DFT results

Measurements on Cd2V2O7 (C2/m) find a heat capacity of 223 J/(mol K) (320 K, differential scanning calorimetry). Calculations on Cd2V2O7 (P-31m) with r2SCAN+U, harmonic, at constant volume yield a harmonic heat capacity at 298 K by r2SCAN+U of 208 J/(mol K).
With r2SCAN+U, harmonic, at constant volume, we obtain for perovskite strontium ferrate(IV) (SrFeO3) a harmonic heat capacity at 298 K by r2SCAN+U of 104.5 J/(mol K).